Calculated properties

Crystal & Space group & System & Method & Remark & Theoretical energy gap [eV] & experimental value \\
\hline
tetragonal Ca$_{4}$GeSeS$_{4}$ & I4, tetragonal & - & r2SCAN & - & 2.27 & - \\
antifluorite Li$_{2}$Te & Fm$\bar{3}$m, cubic & at a pressure of 1.5 GPa & HSE06 & - & 3.35 & - \\
V2W3N5 & P-6m2 & -1.2% uniaxial strain along [0001] & PBE & - & 0.00 & - \\
monoclinic CaCd(SeO$_{3}$)$_{2}$ & P2$_{1}$/c, monoclinic & - & HSE06 & - & 5.28 & - \\
tetragonal Be$_{3}$P$_{2}$ & I$\bar{4}$2d, tetragonal & non-spin-polarized & r2SCAN & - & 1.14 & - \\
RbBrClF & P4mm & - & r2SCAN & - & 2.30 & - \\
L21 YAu$_{2}$In & - & - & WC & - & 0.00 & - \\
tetragonal BaBiSe$_{2}$F & P4/nmm, tetragonal & - & GW (G₀W₀@HSE06) & - & 1.33 & - \\
rhombohedral LaPt$_{5}$Sn & R$\bar{3}$m, rhombohedral & - & r2SCAN & - & 0.00 & - \\
orthorhombic LiY(CN$_{2}$)$_{2}$ & Pbcn, orthorhombic & - & r2SCAN+rVV10 & - & 3.83 & - \\
hexagonal KHoS$_{2}$ & P6$_{3}$/mmc, hexagonal & - & HSE06 & 4f levels left out & 3.20 & - \\
monoclinic Ba$_{2}$Ti$_{2}$SiO$_{8}$ & Pc, monoclinic & - & HSE06 & - & 5.52 & - \\
TlBiF8 & P1 & - & HSE06 & - & 3.29 & - \\
rucklidgeite (PbBi$_{2}$Te$_{4}$) & - & - & HSE06 & - & 0.94 & band gap 0.23 eV (an indirect gap, at 17 K, by angle-resolved photoemission, on a single crystal) \\
LiMg2In3 & Pmma & - & PBEsol & - & 0.00 & - \\
rhombohedral Rb$_{3}$Pt$_{3}$Sb$_{2}$ & R$\bar{3}$m, rhombohedral & - & r2SCAN+rVV10 & - & 0.00 & - \\
trigonal Zr$_{3}$Co$_{5}$CuSn$_{3}$ & P3m1, trigonal & - & r2SCAN & - & 0.00 & - \\
monoclinic NaLiZnCl$_{4}$ & Pc, monoclinic & - & DD-r2SCANH with spin-orbit coupling & - & 8.44 & - \\
Mg2SbI & I-42d & - & HSE06 & - & 2.29 & - \\
Ag4BrCl3 & Pm-3m & - & HSE06@PBE & - & 2.01 & - \\
monoclinic KVCl$_{6}$ & C2/c, monoclinic & - & HSE06 & - & 1.77 & - \\
tetragonal MgHgS$_{2}$ & P$\bar{4}$m2, tetragonal & +2% (001) biaxial strain & GW (G₀W₀@PBE) & - & 1.96 & - \\
trigonal Na$_{4}$NbS$_{2}$F$_{3}$ & P3m1, trigonal & - & HSE06+D3 & - & 1.76 & - \\
trigonal Rb$_{2}$GeF$_{6}$ & P$\bar{3}$m1, trigonal & - & r2SCAN+rVV10 & - & 7.29 & - \\
tetragonal LiBSiO$_{4}$ & I$\bar{4}$, tetragonal & +1.6% (001) biaxial strain & PBEsol+D3(BJ) & - & 6.40 & - \\
KMgPO4 & P21/c & - & an optimally tuned hybrid & - & 8.90 & - \\
4H-ZnSe & P63mc & - & r2SCAN & - & 1.74 & ZnSe (F-43m): band gap 2.6 eV (0 K) \\
rhombohedral Ti$_{3}$W$_{2}$Mo$_{4}$C$_{9}$ & R$\bar{3}$m, rhombohedral & - & HSE06 & - & 0.00 & - \\
hexagonal ScNbGaC & P6$_{3}$mc, hexagonal & - & r2SCAN & - & 0.00 & - \\
rhombohedral CaCS$_{3}$ & R$\bar{3}$c, rhombohedral & - & HSE06@PBE & - & 2.44 & - \\
Rb4K6Tl5Cl15 & C2/m & - & HSE06 & - & 4.70 & - \\
ZnTe & Cmcm & on the lattice of FeTe & TPSS & - & 0.00 & unstrained ZnTe (cubic, F-43m): band gap 2.25 eV (300 K) \\